[DFT (PBEsol)] Cu3Pd4Ge (space group I4/mmm, no. 139): V/N = 13.3 A^3/atom
[r2SCAN meta-GGA] Al5Pt3Sr2 (space group Cmc2_1, no. 36): V/N = 19.8 A^3/atom
[HSE06+D3(BJ)] Pt5S3Se5Te2 (space group P3m1, no. 156), under 2 GPa pressure: V/N = 18.6 A^3/atom
[r2SCAN meta-GGA] SnCu2Ca5 (space group I4/mcm, no. 140): V/N = 28.5 A^3/atom
[r2SCAN meta-GGA] Pt14RhMn (space group Amm2, no. 38): V/N = 15.2 A^3/atom
[r2SCAN+U] MoSc3O6 (space group R-3, no. 148): V/N = 12.1 A^3/atom
[r2SCAN meta-GGA] RuMnAs4 (space group P2/m, no. 10): V/N = 17.2 A^3/atom
[r2SCAN meta-GGA] ZnRh6As4 (space group P-6m2, no. 187): V/N = 15.0 A^3/atom
[r2SCAN meta-GGA] Sc6Ge2SiSe3 (space group C2/m): V/N = 20.8 A^3/atom
[r2SCAN+U] Zn3Fe3As4O16 (space group P2_1/c, no. 14): V/N = 12.6 A^3/atom
[DFT (PBEsol)] PtCoMg4Ba2 (space group Amm2, no. 38), Amm2 ordering, 44% unlike pairs: V/N = 25.1 A^3/atom
[CHGNet 0.3.0+D3(BJ) (machine-learned potential)] CuLiPb2S2F2 (space group P-4m2, no. 115), biaxial ε_∥ = -2.4%, (001) plane: V/N = 16.5 A^3/atom
[r2SCAN meta-GGA] SrCaInGa (space group F-43m): V/N = 28.9 A^3/atom
[r2SCAN+rVV10] C20H8S2 (space group P2_1/c, no. 14): V/N = 10.4 A^3/atom [expt.: volume 10.75 Å³/atom (173 K, diffraction)]
[r2SCAN meta-GGA] GeIr2O6 (space group C2, no. 5), non-spin-polarized: V/N = 10.5 A^3/atom
[r2SCAN meta-GGA] NaRa4CuO10C2 (space group I-42m, no. 121): V/N = 15.5 A^3/atom
[HSE06 hybrid DFT] IrTi (space group Cmmm, no. 65): V/N = 14.7 A^3/atom [expt.: IrTi (P4/mmm): volume 14.74 Å³/atom (diffraction)]
[HSE06 hybrid DFT] IrScLa (space group P4/nmm, no. 129): V/N = 24.0 A^3/atom
[r2SCAN meta-GGA] Ga8Zn2Cu3 (space group P2/m, no. 10): V/N = 16.0 A^3/atom
[r2SCAN+D3(BJ)] tetragonal scheelite bismuth vanadate, +2% axial strain in the [001] direction: V/N = 12.7 A^3/atom [expt.: unstrained BiVO4 (Pbcn): volume 13.51 Å³/atom (diffraction)]
[HSE06+D3] K2ZrO3 (potassium zirconate) (space group Cmc2_1, no. 36): V/N = 17.1 A^3/atom [expt.: K2ZrO3 (Pnma): volume 18.20 Å³/atom (diffraction)]
[r2SCAN+rVV10] Ti3MoWAl (space group I4/mmm): V/N = 15.9 A^3/atom
[DFT-LDA] H3OCl (space group R3m, no. 160) (remark: doubtful: it relaxed to a cell whose proportions differ from the given one's by over 8%): V/N = 9.9 A^3/atom
[r2SCAN meta-GGA] Rb2LiRuH6 (space group P-3m1): V/N = 15.6 A^3/atom
[DFT (PBEsol)] CdMn3N (space group Pm-3m, no. 221) (remark: not the ground state): V/N = 11.2 A^3/atom
[DFT (PBEsol)] BeMgGeSiAs4 (space group I-4, no. 82): V/N = 21.5 A^3/atom
[r2SCAN+rVV10] Sc2SeS2 (space group Immm): V/N = 22.5 A^3/atom
[r2SCAN meta-GGA] Ga6PdRh5 (space group Immm, no. 71): V/N = 13.7 A^3/atom
[DFT (PBEsol)] Ba2YTaO6 (space group C2/m): V/N = 14.8 A^3/atom
[GFN1-xTB (tight binding)] wurtzite boron phosphide, biaxial ε_∥ = +0.75%, (11-20) plane: V/N = 12.1 A^3/atom [expt.: unstrained BP (F-43m): volume 11.77 Å³/atom (diffraction)]
[PET-OMat-S (machine-learned potential)] Mo3Cr3Si2 (space group R-3, no. 148), 2/2 superlattice: V/N = 13.2 A^3/atom
[r2SCAN meta-GGA] Pt5HfSb (space group P4/mmm, no. 123): V/N = 17.6 A^3/atom